Simulation summary

Within r2SCAN with HSE06 band edges, a PtGe2/Ge(001) stack is found to have an electron barrier of 0.743 eV and a hole barrier of -0.0908 eV. Within PBEsol on HSE06 bands + spin-orbit coupling, holes in B1 CaO is found to have a drift mobility at 300 K of 17 cm²/(V s), a weighted mobility at 300 K of 67 cm²/(V s), a diffusion coefficient at 300 K of 0.44 cm²/s, a momentum relaxation time at 300 K of 15 fs, an acoustic branches share of resistance to nearest 5 percent of 5 and a conductivity mass at 300 K of 1.6 m_e. Pd3NiCo in P2_1/m was studied in r2SCAN meta-GGA, where its field gradient Vzz (Co) equals 5.85 ×10²¹ V/m², its field gradient's asymmetry (Co) equals 0.09, its quadrupole coupling size (Co) equals 59.4 MHz, its highest NQR line (Co) equals 12.7 MHz, its field gradient Vzz (Ni) equals -1.74 ×10²¹ V/m² and its field gradient's asymmetry (Ni) equals 0.95. ScRbP2S7 in C2 was studied in r2SCAN+rVV10, where its mean Bader basin volume (Rb) equals 28.9 Å³, its mean Bader basin volume (Sc) equals 10.2 Å³, its mean Bader basin volume (P) equals 10.1 Å³ and its mean Bader basin volume (S) equals 30.3 Å³. Within r2SCAN meta-GGA, TiCr3Na3Se8 in R-3m is found to have a net magnetic moment of 0.60 μB per atom. Sn3Ba2O8 in C2/m was studied in r2SCAN+D3(BJ)-ATM, where its volume equals 16.1 Å³ per atom. Calcium at the hafnium position (Ca_Hf) in melt-quenched amorphous O0.625Al0.25Hf0.125 (site-mean value, Fermi energy at the valence band edge, chemical potentials from face-centered cubic calcium and hexagonal close-packed hafnium) was studied in r2SCAN meta-GGA (remark: the same calculation in HSE06 failed its lab check; a learned potential made the glass), where its formation energy (charge 0) equals 5.59 eV, its formation energy (charge -1) equals 6.34 eV and its formation energy (charge -2) equals 7.04 eV. Aluminum at the zinc position (Al_Zn) in Ga2ZnSiAs4 in I-42m (defect formation energy minimized over growth conditions) was studied in r2SCAN with HSE06 band edges, where its formation energy with Fermi level at valence band top (charge +1) equals -0.37 eV, its formation energy with Fermi level at valence band top (charge 0) equals 1.30 eV and its formation energy with Fermi level at valence band top (charge -1) equals 3.41 eV. Zr6RuSb2 in P-62m was studied in PBEsol + spin-orbit coupling, where its highest phonon energy equals 28 meV. Within r2SCAN meta-GGA, KNbSi2O7 in P4bm (remark: signs depend on the cell's orientation) is found to have an ions' part of the Pockels coefficient (r33) of -8.17 pm/V, an ions' part of the Pockels coefficient (r51) of -2.41 pm/V and an ions' part of the Pockels coefficient (r13) of -1.18 pm/V. Within r2SCAN meta-GGA, Ni4CeSi in Cmmm is found to have an electrons per atom (filled shells, Ce 5d) of 2.8, a band centre from the Fermi level (filled shells, Ce 5d) of -3.08 eV, an electrons per atom (filled shells, Ce 4f) of 1.0, a band centre from the Fermi level (filled shells, Ce 4f) of -1.25 eV, an electrons per atom (filled shells, Ni 3d) of 8.8 and a band centre from the Fermi level (filled shells, Ni 3d) of -2.21 eV. Within r2SCAN+rVV10, BiLa4Te7 in P-4m2 is found to have a formation energy of -1.60 eV per atom. Pd2CuAl in P4/mmm was studied in HSE06 hybrid DFT, where its calculated band gap equals 0.00 eV. Within r2SCAN meta-GGA, GaZn2Rh4Mg in P4/mmm is found to have an electrons per atom (filled shells, Ga 4p) of 2.4 and a band centre from the Fermi level (filled shells, Ga 4p) of -3.77 eV. The (10-14) face of ScNaS2 in R-3m was studied in r2SCAN+rVV10, where its surface ionization energy equals 5.47 eV. Within r2SCAN with HSE06 band edges, nitrogen at the oxygen position (N_O) in BiYO3 in R3c (remark: further charges may be stable) is found to have an emission width at 300 K (electron capture at charge 0) of 0.59 eV. Within r2SCAN meta-GGA, GaSb-I is found to have a density of 5.52 g/cm³ and a cohesive energy of 2.93 eV/atom. As measured, it has a density of 5.619 g/cm³ (sphalerite) and a cohesive energy of 584 kJ/mol, or 3.03 eV per atom (zincblende, 298 K, atomization enthalpy from thermochemical data). YScV2O8 in I-4m2 (at 300 K) was studied in r2SCAN meta-GGA, where its frequency below which heat is carried in 100 nm grains (50%) equals 106 cm-1 and its frequency below which heat is carried in 100 nm grains (90%) equals 338 cm-1. Within r2SCAN+U, UTlKBr6 in P-31c is found to have a calculated least direct gap of 1.73 eV and a calculated band gap with spin-orbit coupling of 1.40 eV. BaO6Br2 in C2/c was studied in AM05, where its formation energy equals -0.79 eV per atom. In the lab, it shows a formation enthalpy of -752.7 kJ/mol (compiled standard thermochemical table). KHgS2O8 in P-3 was studied in r2SCAN meta-GGA, where its formation energy equals -1.31 eV per atom. CuAu2SbSe4 in I-42m was studied in PET-MAD-S 1.6 (machine-learned potential), where its shear modulus (Hill average) equals 8.88 GPa, its Young's modulus (Hill average) equals 25.43 GPa, its elastic constant C11 equals 68.79 GPa, its elastic constant C12 equals 55.15 GPa, its elastic constant C13 equals 59.38 GPa and its elastic constant C33 equals 74.53 GPa. TeAsI in P3m1 was studied in vdW-DF3-opt1, where its bulk modulus equals 27 GPa. Within r2SCAN+rVV10 shifted to the HSE06 gap, NpSc3Li4Te8 in R-3m is found to have a calculated onset above band gap of 0.22 eV, an onset of direct absorption at 10 per μm of 1.76 eV, a direct absorption at 589 nm of 14 per μm and an efficiency of an ideal solar cell 0.5 μm thick by direct absorption of 25.6 %.